Within hybrid DFT (HSE06), a monoclinic ClLaO2Pb(001) slab (space group P2_1/m) (film 15.8 angstroms in thickness) is found to have an E_vac − E_VBM of 5.75 eV. Within r2SCAN+U, rhombohedral BaCo2O8P2 (space group R-3) (remark: without LO-TO splitting) is found to have a highest Γ-point phonon frequency of 1166 cm-1. LiHgPO4 (space group P-421m) was studied in DFT (r2SCAN), where its volume per atom equals 12.2 Å3/atom. In the lab, LiHgPO4 (P-421m) shows a volume of 12.14 Å³/atom (293 K, diffraction). orthorhombic La4PtSe3 (space group Cmmm) was studied in r2SCAN+rVV10, where its G equals 32.3 GPa, its E-modulus equals 84.0 GPa, its transverse contraction ratio equals 0.30, its density equals 7.26 g/cm³, its bulk modulus B equals 70.4 GPa and its universal anisotropy equals 0.77. A N atom occupying an O lattice site (NO) in triclinic Bi6O20P4Sr (space group P-1) (lattice site 2i, frac. coords [0.32, 0.91, 0.9]) was studied in hybrid DFT (HSE06) (remark: further charges may be stable), where its (+3/−1) thermodynamic transition level above the valence band edge equals 1.65 eV and its (+3/−1) thermodynamic transition level below the conduction band edge equals 3.28 eV. Within r2SCAN+rVV10, K3AgSn3Se8 (space group P4/nbm) is found to have a valence-band separation Ev1 − Ev2 of 0.00 eV. Within DFT (r2SCAN), trigonal F6InRbZr (space group P-31c) is found to have a density of states effective mass for electrons of 1.2 m0, a Nc at 300 K of 3.4e+19 cm^-3, an energy separation between the two lowest conduction bands of 1.93 eV, a mh of 1.2 m0, an effective hole mass for density of states calculations of 1.5 m0 and a Nv at 300 K of 4.6e+19 cm^-3. Within DFT (r2SCAN), orthorhombic CrFe2Zn (space group Cmmm) is found to have an average Bader volume of Cr of 11.2 Å3, an average Bader volume of Fe of 12.1 Å3 and an average Bader volume of Zn of 12.5 Å3. monoclinic As4HfNi2Pd2Ti2 (space group Pm) was studied in DFT (r2SCAN), where its Hf 5d partial density of states at the Fermi level per eV per Hf atom equals 0.16, its Ti 3d partial density of states at the Fermi level per eV per Ti atom equals 0.38, its Ni 3d partial density of states at the Fermi level per eV per Ni atom equals 0.16, its Pd 4d partial density of states at the Fermi level per eV per Pd atom equals 0.069, its As 4s partial density of states at the Fermi level per eV per As atom equals 0.004 and its As 4p partial density of states at the Fermi level per eV per As atom equals 0.064. Within r2SCAN+rVV10 with HSE06 band edges, F-43m ZnS(110) on I-42d ZnSiAs2(110) (remark: not checked against measurements) is found to have an Ev(ZnS) - Ev(ZnSiAs2) of -1.54 eV and an Ec(ZnS) - Ec(ZnSiAs2) of 0.17 eV. Within r2SCAN+U, triclinic Cr3MnO24P6Te2 (space group P1) is found to have a conduction-band effective mass at 12° from [10−1] of 21 m0. tetragonal Ca2Ga3Rh4Zn (space group P-4m2) was studied in DFT (r2SCAN), where its colour parameter L* equals 81, its CIELAB red-green coordinate a* equals 1, its yellowness (b*) equals 4 and its C* (CIELAB color) equals 4. Within r2SCAN+rVV10, orthorhombic PaPdRbTe3 (space group Cmcm) is found to have a first-neighbor distance r(Pd–Te) of 2.69 Å, a first-neighbor distance r(Pa–Te) of 2.98 Å and a first-neighbor distance r(Rb–Te) of 3.61 Å. Within DFT (r2SCAN), monoclinic BaO3PtSr (space group C2/m) is found to have an electron Fröhlich parameter αe of 2.26, an e⁻ polaron binding energy of 95 meV, a valence-band Fröhlich constant of 3.51, an Eb (hole polaron) of 155 meV and an average longitudinal optical (LO) phonon energy of 41 meV. Within DFT (r2SCAN), orthorhombic CdN2Si (space group Pna2_1) is found to have an effective e33 along the optimum direction of 0.86 C m⁻², a maximum longitudinal piezoelectric strain constant of 3.6 pC/N, a max. piezo charge constant d (shear mode) of 5.6 pC/N, a magnitude of dh of 0.4 pC/N, a max. longitudinal piezo voltage constant g of 34.1 mV m/N and a maximum thickness-mode electromechanical coupling coefficient k_t² of 1.9 %. Within DFT (r2SCAN), orthorhombic BaGa4Pt2 (space group Immm) is found to have a Drude plasma frequency of 5.1 eV, an rms electron speed at EF of 0.76 ×10⁶ m/s, a Fermi-level density of states g(EF) summed over spin of 0.33 per eV per atom, a λep of 0.39, a transport EPC parameter of 0.39 and a phonon energy ħω where cumulative λtr(ω) reaches λtr/2 of 12 meV. SrPd5 (space group P6/mmm) was studied in DFT (r2SCAN), where its D(EF) equals 0.87 per eV per atom. Within DFT (r2SCAN), tetragonal Cu2O5SrY (space group P4/mmm) is found to have an EFG Vzz (Sr) of 5.54 ×10²¹ V/m², an electric field gradient asymmetry η at the strontium nucleus of 0.00, a magnitude of the Sr quadrupole coupling constant of 40.8 MHz, a highest Sr NQR frequency of 6.81 MHz, an EFG Vzz (Y) of -2.72 ×10²¹ V/m² and an electric field gradient asymmetry η at the yttrium nucleus of 0.00. Within r2SCAN+rVV10, a Sr2Nb5O9(001)/Zn2SnO4(010) [spinel (110)] stack (remark: this method failed a lab check: work of separation) is found to have an ideal work of separation (W_sep) of 2.34 J m⁻². Within DFT (r2SCAN), tetragonal Mo4Nb3Ti2 (space group I4/mmm) is found to have a density of 8.52 g/cm³, an energy relative to competing phases of 48 meV/atom, a cohesive energy of 5.76 eV per atom and a density of states at the Fermi energy of 1.22 per eV per atom. Within r2SCAN+rVV10, triclinic C21H18O7 (space group P1) is found to have an effective mass mn* for electrons 10° away from the a axis of 10 m0 and a me* at 16° from b of 20 m0. Rb2Cu2NiF6 (space group C2/m) was studied in r2SCAN+U, where its me* along b equals 0.53 m0, its effective mass mn* for electrons 18° away from the a axis equals 0.85 m0 and its electron effective mass at 18° from the normal to the ab plane equals 0.96 m0. tetragonal La2NiRh3Sn4 (space group P-4m2) was studied in DFT (r2SCAN), where its N(EF) including spin-orbit coupling equals 0.69 per eV per atom. Within r2SCAN+rVV10 shifted to the HSE06 gap, monoclinic Cl6Ga2Zr (space group P2_1/c) is found to have a refractive index n (λ → ∞) of 2.06, a high-frequency dielectric constant of 4.26, a n at 589 nm of 2.16, a birefringence in the long-wavelength limit of 0.043, a birefringence at a wavelength of 589 nm of 0.066 and an Abbe value of 15.